Calculated properties

Experiment gives HoB12 (Fm-3m) a resistivity of 15 μΩ cm (298 K). Calculations on holmium dodecaboride (space group Fm-3m) with r2SCAN yield an electrical resistivity at 300 K of 9.3 μΩ-cm.

With r2SCAN, we obtain for ZrNb2 (space group P-3m1) an electrical resistivity at 300 K of 68.3 μΩ-cm.

With r2SCAN, we obtain for ZrAs2 (space group Pnma) an electrical resistivity at 300 K of 53.0 μΩ-cm.

Calculations on TiZnAl (space group P-6m2) (at the lattice parameters of TiZnGa) with PBEsol yield an electrical resistivity at 300 K of 27.1 μΩ-cm.

Calculations on TbAlB4 (space group P6/mmm) with r2SCAN yield an electrical resistivity at 300 K of 17.2 μΩ-cm.

Calculations on MgRu6P4 (space group P-6m2) with r2SCAN yield an electrical resistivity at 300 K of 44.0 μΩ-cm.

Calculations on ZnCuSi (space group F-43m) (at the lattice parameters of AuCuSi) with PBEsol yield an electrical resistivity at 300 K of 8.0 μΩ-cm.

With r2SCAN, we obtain for TiVInC (space group P-3m1) an electrical resistivity at 300 K of 47.7 μΩ-cm.

With PBEsol, we obtain for MgPt5P (space group P4/mmm) an electrical resistivity at 300 K of 14.9 μΩ-cm.

Calculations on MoTi3C4 (space group I4/mmm) with PBEsol yield an electrical resistivity at 300 K of 29.7 μΩ-cm.

With PBEsol + spin-orbit coupling, we obtain for Ba3Al2Sn2 (space group Immm) an electrical resistivity at 300 K of 89.0 μΩ-cm.

Calculations on ScZrNi2Al4 (space group Amm2) with r2SCAN yield an electrical resistivity at 300 K of 19.0 μΩ-cm.

With r2SCAN, we obtain for Li2AgGa2 (space group R-3m) an electrical resistivity at 300 K of 11.0 μΩ-cm.

Calculations on Ba2BiSb2 (space group Immm) with PBEsol + spin-orbit coupling yield an electrical resistivity at 300 K of 100.0 μΩ-cm.

With PBEsol, we obtain for TaZrMo2P4 (space group Pmm2) an electrical resistivity at 300 K of 33.0 μΩ-cm.

Calculations on MgTi2Pd3 (space group P4/mmm) with PBEsol yield an electrical resistivity at 300 K of 29.9 μΩ-cm.

In the lab, Ni3Sn (P63/mmc) shows a resistivity of 6.5 μΩ cm (single crystal, 300 K, resistivity with current along c). Calculations on L12 Ni3Sn (space group Pm-3m) with PBEsol + spin-orbit coupling yield an electrical resistivity at 300 K of 33.0 μΩ-cm.

Experiment gives Nb3B2 (P4/mbm) a resistivity of 45 μΩ cm (300 K). Calculations on Nb3B2 (space group P4/mbm) with r2SCAN yield an electrical resistivity at 300 K of 8.9 μΩ-cm.

Calculations on CuGeAsTe (space group R3m) with PBEsol + spin-orbit coupling yield an electrical resistivity at 300 K of 53.0 μΩ-cm.

With r2SCAN, we obtain for Sr2AgAl (space group Fm-3m) (at the lattice parameters of Sr2AgZn) an electrical resistivity at 300 K of 34.1 μΩ-cm.

With r2SCAN, we obtain for YNiGa5 (space group P4/mmm) an electrical resistivity at 300 K of 17.0 μΩ-cm.

Calculations on Y3InN (space group Pm-3m) (+2.25% (001) biaxial strain) with r2SCAN yield an electrical resistivity at 300 K of 28.3 μΩ-cm.

Calculations on Ta2Ti3Ge (space group R-3m) (at the lattice parameters of Ta2V3Ge) with PBEsol (remark: doubtful) yield an electrical resistivity at 300 K of 165.3 μΩ-cm.

Calculations on YNi6Ge4 (space group P-6m2) with r2SCAN yield an electrical resistivity at 300 K of 37.0 μΩ-cm.